Calculations on L21 AlFe<sub>2</sub>Ta with hybrid DFT (HSE06) yield a calculated band gap of 1.76 eV. With hybrid DFT (HSE06), we obtain for MgTi<sub>3</sub>Zr<sub>3</sub>Se<sub>2</sub> [P-62m] a calculated band gap of 0.00 eV. With r2SCAN+rVV10, we obtain for Rb2RhI2Br4 [Fmmm] a calculated band gap of 0.00 eV. With B3LYP, we obtain for Sr<sub>4</sub>V<sub>2</sub>O<sub>21</sub>Se<sub>6</sub> [Fdd2] a calculated band gap of 4.46 eV. In the lab, it shows a band gap of 2.66 eV (powder, UV-vis diffuse reflectance). With hybrid DFT (HSE06), we obtain for V<sub>2</sub>CrBaAgNaO<sub>8</sub> [P3m1] a calculated band gap of 0.00 eV. Calculations on In<sub>3</sub>ScS<sub>6</sub> [R3] with DD-r2SCANH with spin-orbit coupling yield a calculated band gap of 2.59 eV. With hybrid DFT (HSE06), we obtain for V<sub>4</sub>CaO<sub>10</sub> [Pmm2] a calculated band gap of 1.65 eV. Calculations on Ba2H2O2BrCl [P3m1] (2 + 2 superlattice) with hybrid DFT (HSE06) yield a calculated band gap of 5.86 eV. Calculations on the (100) surface plane of Cd<sub>2</sub>RaP<sub>2</sub> [I4/mmm] (8.5 Å slab) with sX-LDA (remark: doubtful: the gap is so narrow that the bands may be crossed or inverted) yield a calculated band gap of 0.14 eV. Calculations on gallium niobate (GaNbO<sub>4</sub>) [C2/m] with DFT (r2SCAN) yield a calculated band gap of 4.05 eV. With r2SCAN+rVV10, we obtain for Tl3ZnBr5 [I4/mcm] a calculated band gap of 3.23 eV. Calculations on the (001) surface plane of PtY<sub>2</sub> [Pnma] (17.4 Å slab) with hybrid DFT (HSE06) yield a calculated band gap of 0.00 eV. With GW (G0W0 from r2SCAN), we obtain for Al2BiSb [I-42d] a calculated band gap of 1.45 eV. With hybrid DFT (HSE06), we obtain for In3Ga3PSb5 [Pmm2] (-1.2% biaxial strain in the (001) plane) a calculated band gap of 0.00 eV. With DFT (r2SCAN), we obtain for GaLa<sub>3</sub> [P6<sub>3</sub>/mmc] a calculated band gap of 0.00 eV. In the lab, GaLa3 (Cu3Au type, Pm-3m) shows a band gap of 0 eV (a metal, no gap). Calculations on Ni<sub>2</sub>SrPH [Cmcm] with hybrid DFT (HSE06) yield a calculated band gap of 0.00 eV. Calculations on strontium gallate (SrGa<sub>2</sub>O<sub>4</sub>) [P2<sub>1</sub>/c] with r2SCANh yield a calculated band gap of 4.75 eV. Experimentally, SrGa2O4 (phase not stated) has an optical gap of 4.7 eV (optical absorption). Calculations on the (11-20) surface of Ir2CoPt [R3m] (6.7 Å film) with HISS yield a calculated band gap of 0.00 eV. With PBEsol+DMFT, we obtain for Ni<sub>2</sub>Pt<sub>2</sub>Ru<sub>3</sub>Mn<sub>3</sub> [P4mm] (remark: not the ground state) a calculated band gap of 0.00 eV. With DFT-LDA, we obtain for HgAg<sub>2</sub>SiSTe<sub>3</sub> [Cm] a calculated band gap of 0.33 eV. With hybrid DFT (HSE06), we obtain for Ga<sub>4</sub>AsBi<sub>3</sub> [I-42m] (using the Ga<sub>4</sub>AsSb<sub>3</sub> cell parameters) a calculated band gap of 0.00 eV. With hybrid DFT (HSE06), we obtain for Na5Co3F14 [P21/c] a calculated band gap of 4.04 eV. With hybrid DFT (HSE06), we obtain for C16H15NO3S2 [P-1] a calculated band gap of 3.35 eV. Calculations on Cd<sub>4</sub>AsSe<sub>2</sub>I [Ama2] with DFT (r2SCAN) yield a calculated band gap of 0.33 eV. Calculations on the (100) surface plane of Ni<sub>3</sub>PtCr [C2/m] (6.3 Å slab) with HISS yield a calculated band gap of 0.00 eV. Calculations on TiSc<sub>2</sub>CoO<sub>6</sub> [R3] with r2SCAN+U yield a calculated band gap of 3.14 eV. With hybrid DFT (HSE06), we obtain for calcium indium sulfide (CaIn<sub>2</sub>S<sub>4</sub>) [Pnma] a calculated band gap of 2.56 eV. In the lab, CaIn2S4 (Fd-3m) shows an optical gap of 2.03 eV (powder, direct, hydrothermal microspheres, UV-Vis DRS Tauc plot). With hybrid DFT (HSE06), we obtain for InNiAg<sub>2</sub>F<sub>8</sub> [P2/m] a calculated band gap of 0.33 eV. Calculations on BaSrTi2Sn4O12 [I4mm] (+2% biaxial strain in the (001) plane, other dimensions held) with M06-2X yield a calculated band gap of 5.31 eV. Calculations on GeSi<sub>5</sub>N<sub>8</sub> [I-4] with DFT (PBEsol) yield a calculated band gap of 3.57 eV. Calculations on PaK<sub>2</sub>I<sub>2</sub>Br<sub>4</sub> [C2/m] with hybrid DFT (HSE06) yield a calculated band gap of 3.26 eV. With DFT (r2SCAN), we obtain for AgMgLa<sub>3</sub> [Cmcm] a calculated band gap of 0.00 eV.